Simulation summary

Ca₂Ni₃Cu₄ (Fmmm) by DFT-r2SCAN → ħω_p 3.78 eV, v_F,rms 4.23 ×10⁵ m/s, product of resistivity and mean free path 15.2 ×10⁻¹⁶ Ω m², smallest principal plasma frequency 3.68 eV, Drude plasma energy (maximum over directions) 3.94 eV, ρ × λ (best axis) 13.5 ×10⁻¹⁶ Ω m²
ZnGe(NH₃)₂(S₄)S₂ (I2₁2₁2₁), start: r²SCAN by G₀W₀@r²SCAN → minimum direct G0W0 band gap (r2SCAN starting point) 5.21 eV, energy difference between the lowest direct and fundamental quasiparticle gaps (G₀W₀, r²SCAN starting point) 0.11 eV
RbScF₄ (Cmcm) by DFT-HSE06 → calculated band gap E_g 8.69 eV
I4/m Ta4N5(100) on R-3m RbSmSe2(11-20) by r²SCAN+rVV10 → minimum interfacial distance 2.37 angstrom, interface dipole 0.886 eV
ZrAuGa (C2/m) by DFT-PBEsol → lowest optical phonon frequency at Γ (imaginary shown as negative) 55.99 1/cm, e-ph coupling constant 0.602, electronic MFP λ_e (T = 300 K) 3.180 nm
BaSrIn (I4mm) by DFT-r2SCAN → net magnetic moment μ 0.13 Bohr magnetons per atom
zirconium diselenide (ZrSe₂) (I4/m) by DFT-HSE06 → calculated band gap E_g 1.27 eV; vs lab value: ZrSe2 (P-3m1): band gap 1.12 eV (single crystal, optical absorption)
TlTmTe₂(011̄2) surface (R3̄m), terminated by Te over TlTm by r²SCAN+rVV10 → surface formation energy 0.61 J m⁻²